DFT results

Q: What does HSE06 hybrid DFT give for the (11-20) surface plane of TiTa2Ru4Al (space group R-3m) (8.7 Å film)?
A: The computed electronic band gap is 0.00 eV.

Q: What does DFT-LDA give for Sc2S2Se (space group Immm)?
A: The computed electronic band gap is 1.07 eV.

Task: estimate the G₀W₀@PBE result for rhombohedral BiI3 (space group R-3) (on the r2SCAN+rVV10 structure).
Answer: computed electronic band gap 3.37 eV
In the lab, it shows a band gap of 1.7 eV.

Q: What does HISS+SOC give for a (100)-oriented film of ScZrIn (about 8 Å thick, with Pb for the outermost In)?
A: The computed electronic band gap is 0.00 eV.

Task: estimate the HSE06 hybrid DFT result for AlTa(PO4)2(SO4) (space group Cc).
Answer: computed electronic band gap 5.16 eV

Q: What does HISS give for CuGaSeTe (space group Cc)?
A: The computed electronic band gap is 1.85 eV.
In the lab, CuGaSeTe (I-42d) shows a band gap of 1.4 eV (film, optical transmittance and reflectance).

Task: estimate the HSEsol result for the (100) surface plane of YGe (space group Pnma) (11.8 Å film).
Answer: computed electronic band gap 0.00 eV
Measurements on bulk YGe (Cmcm) find a band gap of 0 eV (metallic, no gap).

Q: What does HSE06 hybrid DFT give for V3Mo2 (space group R-3m)?
A: The computed electronic band gap is 0.00 eV.